IBr₃ (P1̄), under an applied pressure of 2 GPa by HSE06+D3 => computed minimum vertical band gap 1.957 eV, direction-averaged hole mass m_h (harmonic mean) 1.585 mₑ
coronene (C₂₄H₁₂), under an applied pressure of 4 GPa by DFT (LDA) => computed minimum vertical band gap 2.343 eV; vs lab value: C24H12 (P21/c): optical gap = 2.8 eV (film, 100 nm, electron energy-loss spectroscopy)